[r2SCAN meta-GGA] cubic Li3NbO4 (space group I-43m): molar heat capacity at constant volume at 50 K = 10.4 J/(mol K), molar heat capacity at constant volume at 100 K = 46.4 J/(mol K), molar heat capacity at constant volume at 200 K = 115.2 J/(mol K), molar heat capacity at constant volume at 298 K = 149.6 J/(mol K), molar heat capacity at constant volume at 600 K = 184.0 J/(mol K), molar heat capacity at constant volume at 1000 K = 193.6 J/(mol K)
[r2SCAN meta-GGA] orthorhombic MnPd2Cu2Au (space group Pmc2_1): E_above_hull = 51 meV/atom, crystal binding energy relative to isolated atoms = 4.01 eV/atom, DOS(E_F) = 0.28 per eV per atom, band-structure Sommerfeld coefficient γ_band = 3.90 mJ/(mol K²), ρ_calc = 11.52 g/cm3, energy of formation including the spin-orbit interaction = -0.239 eV/atom
[r2SCAN meta-GGA] orthorhombic CuAu3Al (space group Cmcm): E_above_hull = 0.0 meV/atom, crystal binding energy relative to isolated atoms = 3.78 eV/atom, DOS(E_F) = 0.26 per eV per atom, band-structure Sommerfeld coefficient γ_band = 3.10 mJ/(mol K²), ρ_calc = 14.48 g/cm3, energy of formation including the spin-orbit interaction = -0.237 eV/atom
[r2SCAN+U] tetragonal Ba3Mn2O6 (space group I4/mmm): E_above_hull = 56 meV/atom, DOS(E_F) = 0.15 per eV per atom, band-structure Sommerfeld coefficient γ_band = 4.0 mJ/(mol K²), ρ_calc = 6.05 g/cm3
[r2SCAN+rVV10] amorphous arsenic-antimony-selenium (19 at.% As, 42 at.% Sb and 39 at.% Se) (remark: a learned potential made the glass): phonon contribution to the entropy at room temperature = 5.33 k_B per atom, zero-point vibrational energy = 22.2 meV/atom
[r2SCAN+rVV10] orthorhombic Pb2As3O6Cl (space group Pnma): vibrational entropy S_vib at T = 50 K = 52 J/(mol K), vibrational entropy S_vib at T = 100 K = 128 J/(mol K), vibrational entropy S_vib at T = 200 K = 250 J/(mol K), vibrational entropy S_vib at T = 298 K = 341 J/(mol K), vibrational entropy S_vib at T = 600 K = 527 J/(mol K), vibrational entropy S_vib at T = 1000 K = 674 J/(mol K)
[r2SCAN meta-GGA] tetragonal NbNi9Sb2 (space group P4/mmm): E_above_hull = 35 meV/atom, crystal binding energy relative to isolated atoms = 4.59 eV/atom, DOS(E_F) = 0.47 per eV per atom, band-structure Sommerfeld coefficient γ_band = 13.4 mJ/(mol K²), ρ_calc = 9.61 g/cm3, energy of formation including the spin-orbit interaction = -0.141 eV/atom
[r2SCAN meta-GGA] monoclinic CeRuIn (space group C2/m): E_above_hull = 0.0 meV/atom, crystal binding energy relative to isolated atoms = 4.85 eV/atom, DOS(E_F) = 0.67 per eV per atom, band-structure Sommerfeld coefficient γ_band = 4.74 mJ/(mol K²), ρ_calc = 8.69 g/cm3
[r2SCAN meta-GGA] tetragonal Ti2PdPt (space group P4/mmm): E_above_hull = 24 meV/atom, crystal binding energy relative to isolated atoms = 5.57 eV/atom, DOS(E_F) = 0.70 per eV per atom, band-structure Sommerfeld coefficient γ_band = 6.56 mJ/(mol K²), ρ_calc = 10.71 g/cm3, energy of formation including the spin-orbit interaction = -0.774 eV/atom
[PET-OMAD-S (machine-learned potential)] 2H-AlN: mean linear expansion coefficient α at room temperature = 3.436 ppm/°C, Grüneisen parameter at room temperature = 0.819, isobaric heat capacity at room temperature = 30.76 J/(mol K), standard entropy at 298.15 K = 21.12 J/(mol K) [lab value: linear thermal expansion coefficient 2.56 10⁻⁶/K (295 K, compiled room-temperature measurements), heat capacity 30.2 J/(mol K) (ceramic, 300 K), standard entropy 20.17 J/(mol K) (298.15 K)]
[r2SCAN+U+rVV10] rhombohedral Cs2VI6 (space group R-3m): E_above_hull = 51 meV/atom, DOS(E_F) = 1.08 per eV per atom, band-structure Sommerfeld coefficient γ_band = 22.86 mJ/(mol K²), ρ_calc = 4.90 g/cm3, energy of formation including the spin-orbit interaction = -1.051 eV/atom
[r2SCAN+U] monoclinic CuCo(PO4)2 (space group P2_1/m): vibrational entropy S_vib at T = 50 K = 12 J/(mol K), vibrational entropy S_vib at T = 100 K = 44 J/(mol K), vibrational entropy S_vib at T = 200 K = 121 J/(mol K), vibrational entropy S_vib at T = 298 K = 190 J/(mol K), vibrational entropy S_vib at T = 600 K = 352 J/(mol K), vibrational entropy S_vib at T = 1000 K = 491 J/(mol K)
[r2SCAN, quasi-harmonic to first order, at constant pressure, with the electrons' part, if any] cubic Y3InN (space group Pm-3m): r2SCAN isobaric heat capacity at room temperature = 117.5 J/(mol K)
[r2SCAN+rVV10, harmonic] orthorhombic ZnBeO2 (space group Pna2_1): ω_upper/ω_lower of the lowest phonon gap (r2SCAN, 1 if none) = 1.42, zero-point energy E_ZP from r2SCAN phonons = 87.0 meV/atom, r2SCAN vibrational entropy at 298 K = 56.0 J/(mol K)
[PBEsol+DMFT] cubic Pd2CuIn (space group Fm-3m): γ_el = 3.340 mJ/(mol K²)
[r2SCAN meta-GGA] tetragonal CdBeS2 (space group I-42d): molar heat capacity at constant volume at 50 K = 19.6 J/(mol K), molar heat capacity at constant volume at 100 K = 41.2 J/(mol K), molar heat capacity at constant volume at 200 K = 70.4 J/(mol K), molar heat capacity at constant volume at 298 K = 83.6 J/(mol K), molar heat capacity at constant volume at 600 K = 95.2 J/(mol K), molar heat capacity at constant volume at 1000 K = 98.0 J/(mol K)
[r2SCAN meta-GGA] tetragonal SrSiN2 (space group I-42d): lowest zone-centre optic mode frequency (negative when imaginary) = 143.0 cm-1, mean linear expansion coefficient α at room temperature = 7.485 ppm/°C, Grüneisen parameter at room temperature = 1.444, isobaric heat capacity at room temperature = 69.28 J/(mol K), standard entropy at 298.15 K = 71.72 J/(mol K)
[PBEsol+DMFT] NiIn2 (space group Fm-3m) (remark: doubtful: the k-mesh, or the interpolation on it, may be too coarse): γ_el = 3.456 mJ/(mol K²)
[r2SCAN+rVV10] rock-salt YSb: specific heat (300 K) = 0.233 J g⁻¹ K⁻¹, C_el = 0.2 J/(mol K)
[r2SCAN+rVV10] tetragonal Ba(OH)Br·2H2O (space group P4/nmm): vibrational entropy S_vib at T = 50 K = 22 J/(mol K), vibrational entropy S_vib at T = 100 K = 63 J/(mol K), vibrational entropy S_vib at T = 200 K = 130 J/(mol K), vibrational entropy S_vib at T = 298 K = 181 J/(mol K), vibrational entropy S_vib at T = 600 K = 290 J/(mol K), vibrational entropy S_vib at T = 1000 K = 387 J/(mol K)
[r2SCAN meta-GGA] orthorhombic Y3InAl (space group Cmcm): E_above_hull = 99 meV/atom, crystal binding energy relative to isolated atoms = 4.07 eV/atom, DOS(E_F) = 0.57 per eV per atom, band-structure Sommerfeld coefficient γ_band = 6.70 mJ/(mol K²), ρ_calc = 5.07 g/cm3
[r2SCAN meta-GGA] monoclinic Ca4In3Ge4 (space group C2/m): E_above_hull = 24 meV/atom, crystal binding energy relative to isolated atoms = 3.41 eV/atom, DOS(E_F) = 0.26 per eV per atom, band-structure Sommerfeld coefficient γ_band = 6.8 mJ/(mol K²), ρ_calc = 4.92 g/cm3
[r2SCAN meta-GGA] orthorhombic Cu13Al3 (space group Amm2): E_above_hull = 29 meV/atom, crystal binding energy relative to isolated atoms = 3.96 eV/atom, DOS(E_F) = 0.30 per eV per atom, band-structure Sommerfeld coefficient γ_band = 11.4 mJ/(mol K²), ρ_calc = 7.87 g/cm3
[PET-OMAD-S (machine-learned potential)] HfRu2Ge (space group P4/mmm): standard entropy at 298.15 K = 126.92 J/(mol K)
[r2SCAN meta-GGA] kappa-Al2O3: vibrational entropy S_vib at T = 50 K = 1.0 J/(mol K), vibrational entropy S_vib at T = 100 K = 6.5 J/(mol K), vibrational entropy S_vib at T = 200 K = 30.0 J/(mol K), vibrational entropy S_vib at T = 298 K = 56.5 J/(mol K), vibrational entropy S_vib at T = 600 K = 124.0 J/(mol K), vibrational entropy S_vib at T = 1000 K = 182.5 J/(mol K) [lab value: Al2O3 (R-3c): standard entropy 50.9 J/(mol K) (298.15 K, evaluated compilation)]
[PBEsol+DMFT] hexagonal NiSn (space group P6_3/mmc), under uniaxial strain of +1.5% in the [0001] direction: γ_el = 3.014 mJ/(mol K²)
[r2SCAN meta-GGA] orthorhombic SrNiScSe3 (space group Cmcm): E_above_hull = 65 meV/atom, crystal binding energy relative to isolated atoms = 4.63 eV/atom, DOS(E_F) = 0.25 per eV per atom, band-structure Sommerfeld coefficient γ_band = 3.54 mJ/(mol K²), ρ_calc = 5.28 g/cm3
[PBEsol+DMFT] orthorhombic MgZrNi2 (space group Immm): γ_el = 7.680 mJ/(mol K²)
[r2SCAN+rVV10] rhombohedral CrSb3S8 (space group R-3m): E_above_hull = 46 meV/atom, crystal binding energy relative to isolated atoms = 3.45 eV/atom, DOS(E_F) = 0.25 per eV per atom, band-structure Sommerfeld coefficient γ_band = 7.1 mJ/(mol K²), ρ_calc = 4.20 g/cm3, energy of formation including the spin-orbit interaction = -0.376 eV/atom
[r2SCAN meta-GGA] orthorhombic La3ZnAl (space group Cmcm): E_above_hull = 43 meV/atom, crystal binding energy relative to isolated atoms = 3.66 eV/atom, DOS(E_F) = 0.68 per eV per atom, band-structure Sommerfeld coefficient γ_band = 8.00 mJ/(mol K²), ρ_calc = 5.76 g/cm3
[r2SCAN meta-GGA] monoclinic Mg4Ag3Au2 (space group C2/m): E_above_hull = 29 meV/atom, crystal binding energy relative to isolated atoms = 2.83 eV/atom, DOS(E_F) = 0.27 per eV per atom, band-structure Sommerfeld coefficient γ_band = 5.76 mJ/(mol K²), ρ_calc = 8.48 g/cm3, energy of formation including the spin-orbit interaction = -0.363 eV/atom
[r2SCAN meta-GGA] orthorhombic Sr2Zn3Al5 (space group Ibam): E_above_hull = 17 meV/atom, crystal binding energy relative to isolated atoms = 2.90 eV/atom, DOS(E_F) = 0.34 per eV per atom, band-structure Sommerfeld coefficient γ_band = 8.1 mJ/(mol K²), ρ_calc = 4.04 g/cm3